With r2SCAN, we obtain for Li(i)–Al(Ga) in gallium nitride (GaN) an E_bind for (Al(Ga)–Li(i))^1+ from Al(Ga)^0 + Li(i)^1+ (positive means attraction) of 0.00 eV. With r2SCAN, we obtain for Ca2ZnMoN4 (Pmn21) a static dielectric constant κ of 12.9. With r2SCAN, we obtain for Ca2Pt7AlAs3 (calcium platinum aluminum arsenide) (I-4m2) a mean Bader effective charge QB of Ca of 1.46 e, a mean Bader effective charge QB of Pt of -0.69 e, a mean Bader effective charge QB of Al of 2.11 e and a mean Bader effective charge QB of As of -0.06 e. With r2SCAN, we obtain for SrHo2CuO5 (Pnma) (remark: 4f levels left out) a formation energy relative to the convex hull of 28 meV per atom, a theoretical density of 7.94 g cm⁻³ and a μ_net without 4f moments of 0.00 μB per formula unit. With r²SCAN shifted to the HSE06 gap, we obtain for Cs2Rb4Zn2O5 (cesium rubidium zinc oxide) (C2/m) an absorption threshold for vertical transitions at α = 1 μm⁻¹ of 3.12 eV, a theoretical absorption onset relative to the band gap of 0.13 eV, an absorption threshold for vertical transitions at α = 10 μm⁻¹ of 4.66 eV, a direct contribution to the absorption coefficient at 589 nm of 0.00 per μm and a theoretical maximum power conversion efficiency of a 0.5 μm thick solar cell from direct absorption of 3.1 %. Calculations on post-perovskite magnesium metagermanate (Cmcm) with r2SCAN yield a modulus of rigidity of 76.0 GPa, a modulus of elasticity of 201 GPa, a Poisson ratio of 0.32, a theoretical density of 5.29 g cm⁻³, a bulk modulus under hydrostatic loading of 188 GPa and a universal elastic anisotropy index of 3.5. When MgGeO3 (ilmenite, R-3) is measured, the density is 4.97 g/cm³ and the bulk modulus is 187 GPa. Calculations on Mg3Zr2In3 (Pmmm) with r2SCAN yield a 4d-projected local density of states at the Fermi level per eV per zirconium atom of 1.01, a 5s-projected local density of states at the Fermi level per eV per indium atom of 0.011 and a 5p-projected local density of states at the Fermi level per eV per indium atom of 0.16. Calculations on MnSn2I6 (manganese tin iodide) (P-31m) with r²SCAN+U+rVV10 yield a single-axis rms displacement u_rms (Mn, 0 K) of 0.059 Å, a single-axis rms displacement u_rms (Sn, 0 K) of 0.049 Å and a single-axis rms displacement u_rms (I, 0 K) of 0.049 Å. Calculations on Ge3AsP2 (C2/m) (at 600 K) with r²SCAN+rVV10 yield a median group speed of heat-carrying modes in the direction of best heat conduction of 2.1 km s⁻¹ and a median lifetime of phonons carrying heat along the best-conducting direction of 17 ps. Calculations on C7H7CuNO6 (C2/c) with r²SCAN+rVV10 yield an elastic modulus c44 of 12.2 GPa, an elastic modulus c55 of 6.6 GPa, an elastic modulus c66 of 39.2 GPa, an elastic modulus c15 of -0.5 GPa, an elastic modulus c25 of 0.8 GPa and an elastic modulus c35 of 1.1 GPa. With r²SCAN+rVV10, we obtain for Ba3GeO (I4/mcm) a Ba 5p orbital occupancy per atom of 5.9, an occupied Ba 5p band centre relative to the VBM of -13.98 eV, a Ge 4s orbital occupancy per atom of 1.7, an occupied Ge 4s band centre relative to the VBM of -7.14 eV, a Ge 4p orbital occupancy per atom of 4.2 and an occupied Ge 4p band centre relative to the VBM of -0.98 eV. With r²SCAN+U, we obtain for K4LiPu3O8 (C2/m) an electronic density of states at the Fermi level N(EF) of 0.21 per eV per atom. With r2SCAN, we obtain for Co8PdS8 (Fm-3m) an absorption cross section per unit volume of a small sphere in water from 400 to 700 nm of 19 μm²/μm³ and an absorption cross section per unit volume of a small sphere in water from 700 to 1350 nm of 5.0 μm²/μm³. With r²SCAN with spin–orbit coupling, we obtain for electrons in Ag6SeSF2 (P1) (remark: The undoped crystal's own electrons and holes change the coefficient by 10 μV/K or more up to 10¹⁸ per cm³ at 900 K, and the second set's often at heavier doping and lower temperature too. Those values hang on the gap, and on giving electrons and holes the same relaxation time. r2SCAN usually makes a gap too narrow. HSE06 gives these bands a gap of 1.28 eV) a max. power factor/τ (Seebeck magnitude ≥ 100 μV/K, T = 300 K) of 2.9 ×10¹⁰ W/(m K² s) and a max. power factor/τ (Seebeck magnitude ≥ 100 μV/K, T = 600 K) of 9.6 ×10¹⁰ W/(m K² s). Calculations on tetragonal TlS (I4/mcm) with r²SCAN+rVV10 yield a volume per atom of 25.8 Å^3/atom. Experimentally, TlS (I4/mcm) has a volume of 25.76 Å³/atom (diffraction). With PBEsol, we obtain for Cs2 F4 O2 Os1 (C2/m) (+1.2% strain applied along the [001] axis) a theoretical band gap of 1.18 eV. With r²SCAN+U, we obtain for Cu2ZnO4 (copper zinc oxide) (I41/amd) a modulus of rigidity of 40 GPa and a modulus of elasticity of 106 GPa. Calculations on Rb4ScPu3S8 (rubidium scandium plutonium sulfide) (R-3m) with r²SCAN+rVV10 yield an avg. Bader vol. (Rb) of 27.4 Å3, an avg. Bader vol. (Sc) of 10.8 Å3, an avg. Bader vol. (Pu) of 20.7 Å3 and an avg. Bader vol. (S) of 31.7 Å3. Calculations on Sr3Te2Se (P-3m1) with HSE06 yield a theoretical band gap of 2.47 eV. Calculations on Zn2Pt5Cu (I4/mmm) with PBEsol yield a lowest zone-centre optic mode frequency (negative when imaginary) of 48.93 cm-1, a basal-plane resistivity due to electron-phonon scattering at room temperature of 10.51 micro-ohm cm, a phonon resistivity ρph parallel to c at room temperature of 10.52 micro-ohm cm, a λ of 0.288 and an electron MFP at room temperature of 10.23 nm. Calculations on TiNbSe4 (titanium niobium selenide) (P2/m) with HSE06+D3(BJ) yield a volume per atom of 20.0 Å^3/atom. With r²SCAN with spin–orbit coupling, we obtain for hole-type charge carriers in B6 Br1 Cs3 H12 S4 (P63mc) (remark: The holes are so heavy that they may hop rather than move in bands, which the calculation assumes) a S (300 K, doping 1e+18 cm⁻³) of 672 μV/K, a S (300 K, doping 1e+19 cm⁻³) of 474 μV/K, a S (300 K, doping 1e+20 cm⁻³) of 275 μV/K and a S (300 K, doping 1e+21 cm⁻³) of 78 μV/K. Calculations on intermetallic MgTi2Pt3 (Cmmm) with r2SCAN yield a formation enthalpy of -0.95 eV/atom. With r²SCAN+rVV10, we obtain for Na3Y2TiTe6 (sodium yttrium titanium telluride) (C2/m) an occupied Te 5p band centre relative to the VBM of -2.34 eV.